hybrid DFT (HSE06) predicts that Bi2TeO6 [No. 64] has an energy of formation of -1.08 eV/atom.
DFT (r2SCAN) gives MnV2O7 [No. 5] a net moment of 0.00 μB/atom.
DFT (r2SCAN) predicts that Li6Dy4S9 [P3m1] (remark: 4f moments left out) has a net moment of 0.00 μB/atom.
hybrid DFT (HSE06) gives wurtzite MgTe [P63mc] an energy of formation of -1.04 eV/atom. In the lab, it shows a formation enthalpy of -208 kJ/mol (powder, tabulated experimental enthalpy).
DFT (r2SCAN) predicts that FeNi3H [No. 221] has an energy of formation of -0.06 eV/atom.
DFT (r2SCAN) gives LiBi3O4Br2 [No. 38] a volume of 19.2 Å³/atom.
DFT (r2SCAN) gives LaIr2B3 [No. 191] a density of 11.34 g/cm³, an energy above competing phases of 707 meV/atom, a cohesive energy of 6.17 eV/atom and a states at Fermi level of 0.52 per eV per atom.
r2SCAN+rVV10 predicts that ThZrSb [I4/mmm] has a net moment of 0.00 μB/atom.